Computed values

[PBEsol, harmonic, at constant volume] WC-type VN: constant-volume heat capacity at 298 K (PBEsol, harmonic approximation) = 32.2 J/(mol K); vs expt.: VN (Fm-3m): heat capacity = 38 J/(mol K) (298.16 K, low-temperature calorimetry)
[DFT (PBEsol)] AuCu3-type LaSn3: lowest ω_opt(Γ) (< 0 if imaginary) = 59.99 1/cm, average linear CTE at 300 K = 16.91 ×10⁻⁶ K⁻¹, overall Grueneisen parameter (T = 300 K) = 2.067, heat capacity at 300 K under constant pressure = 102.84 J/(mol K), entropy at 298.15 K = 190.92 J/(mol K); vs expt.: linear thermal expansion coefficient = 18.8 10⁻⁶/K (293 K)